DFT-LDA run on rhombohedral zinc germanium nitride (ZnGeN₂) [R3̄m] finished: calculated Eg = 0.78 eV [lab value: ZnGeN2 (Pna21): band gap = 3.2 eV (powder, diffuse reflectance at room temperature)]
GW (G0W0 from PBEsol) run on rock-salt barium selenide [Fm3̄m] finished: calculated Eg = 3.06 eV [lab value: band gap = 3.58 eV]
DFT (r2SCAN) run on orthorhombic Ag8 K2 Se3 Te3 [Pmm2] finished: calculated Eg = 0.00 eV
DFT (r2SCAN) run on cubic argentous oxide(111) slab, 8.3 Å thick film finished: calculated Eg = 0.72 eV [lab value: bulk Ag2O (Pn-3m): band gap = 1.2 eV (300 K)]
HSE06@PBE run on vacancy-ordered double perovskite cesium hexachlorostannate(IV), pressurized to 1.5 GPa finished: calculated Eg = 3.81 eV [lab value: Cs2SnCl6 (vacancy-ordered double perovskite, Fm-3m) at ambient pressure: band gap = 3.9 eV]
hybrid DFT (HSE06) run on rhombohedral aluminum thallium sulfate (TlAl(SO₄)₂) [R3̄m] finished: calculated Eg = 5.69 eV
MS2 run on 2H-silver cobalt oxide finished: calculated Eg = 1.33 eV
revPBE run on WRe [Pm-3m] finished: calculated Eg = 0.00 eV
hybrid DFT (HSE06) run on rhombohedral magnesium sulphate (MgSO₄) [R3̄c] finished: calculated Eg = 7.56 eV
DFT (PBEsol) run on B1 strontia, +2.25% (001) biaxial strain finished: calculated Eg = 3.07 eV [lab value: unstrained SrO (Fm-3m): band gap = 5.7 eV]
DFT (r2SCAN) run on monoclinic ordered TiSe₀.₅Te₁.₅ [P2₁/m] finished: calculated Eg = 0.00 eV
hybrid DFT (HSE06) run on SnSi3O8 [P2] finished: calculated Eg = 5.67 eV